With GW (G₀W₀@r2SCAN), we obtain for Na6H4ClF in C2/m, no. 12 a calculated band-gap energy of 6.59 eV.
Calculations on PbHfO3 (lead hafnate) in R3m, no. 160 with r2SCAN-L yield a calculated band-gap energy of 3.25 eV. Measurements on PbHfO3 (perovskite, Pbam) find a band gap of 3.4 eV (optical measurement).
Calculations on CoInSn intermetallic in P4/mbm, no. 127 (1 + 1 superlattice) with HISS yield a calculated band-gap energy of 0.00 eV.
With r2SCAN+rVV10, we obtain for Bi2InS4F in C2/m, no. 12 a calculated band-gap energy of 1.42 eV.
Calculations on Zn5S2SeTe2 in Cm, no. 8 with HSE yield a calculated band-gap energy of 1.96 eV.
Calculations on the titanium tin carbide TiSn3C4 in P3m1, no. 156 with HSE yield a calculated band-gap energy of 1.49 eV.
With r2SCAN+rVV10, we obtain for the molybdenum technetium sulfide Mo8TcS15 in P3m1, no. 156 a calculated band-gap energy of 0.64 eV.
Calculations on C14H14CdN6O3S2 in C2/c, no. 15 with r2SCAN+rVV10 yield a calculated band-gap energy of 3.15 eV.